First-principles data

Compound	Symmetry	Case	Theory	Remark	Highest Γ-point phonon frequency [cm⁻¹]	measured
Cr5Ir	P4/mmm	-	MACE-MPA-0 (machine-learned potential)	without LO-TO splitting	292	-
Ba2TbSbO6	Fm-3m	-	r2SCAN	has imaginary modes; without LO-TO splitting	764	-
BaGeP2S8	C2/m	-	PBEsol	without LO-TO splitting	587	-
intermetallic Mo4Ru5Ag	C2/m	-	PBEsol	without LO-TO splitting	240	-
Pb4ZnS2Te3	R3m	-	r2SCAN	without LO-TO splitting	220	-
intermetallic RhCu2Al4	Cmmm	-	HSE06	without LO-TO splitting	370	-
MnPd2Ga	Fm-3m	-	HSE06	without LO-TO splitting	212	-
MgTe (magnesium telluride)	R-3m	uniaxial strain ε = -2% along [11-20]	rVV10	without LO-TO splitting	249	-
Ba3SiS4O	R3m	-	r2SCAN	without LO-TO splitting	886	-
SrCaNBr	R-3m	-	PET-OMAD-S+D3(BJ) (machine-learned potential)	without LO-TO splitting	493	-
L12 TiCo3	Pm-3m	biaxially strained by +2.4% in the (110) plane	PET-OMat-S (machine-learned potential)	without LO-TO splitting	270	-
diamond-cubic Ge	Fd-3m	-	r2SCAN	without LO-TO splitting	297	highest zone-centre phonon 300.7 cm⁻¹ (diamond, single crystal, 298 K, Raman scattering)
Sn2CGe	P63mc	-	PBEsol	without LO-TO splitting	530	-
Ta8Hg	I4/mmm	-	PBEsol	without LO-TO splitting	183	-
Pt4Cu	I4/mmm	-	r2SCAN	without LO-TO splitting	225	-
Ba2HOAt	C2/m	-	r²SCAN+rVV10	without LO-TO splitting	909	-
Ag2HfTeO6	R3	-	r2SCAN	has imaginary modes; without LO-TO splitting	667	-
Bi2ScAlO6 (bismuth scandium aluminum oxide)	P21/c	-	r2SCAN	without LO-TO splitting	670	-
intermetallic Hf4GaPb	I422	-	r2SCAN	without LO-TO splitting	239	-
Cd7O3Te4	R3m	-	MACE-MPA-0 (machine-learned potential)	without LO-TO splitting	430	-
FeCr2S4 (iron chromium sulfide)	C2/m	P = 3 GPa	PBEsol	without LO-TO splitting	459	FeCr2S4 (cubic spinel, Fd-3m) at ambient pressure: highest zone-centre phonon 380 cm⁻¹ (single crystal, FIR reflectivity)
intermetallic WZn2Ga	P4/mmm	-	PBEsol	without LO-TO splitting	232	-
MgPt5Al4	P4/mmm	-	PBEsol	without LO-TO splitting	338	-
PoSbBr	P3m1	-	PET-MAD-S 1.6+D3(BJ) (machine-learned potential)	without LO-TO splitting	170	-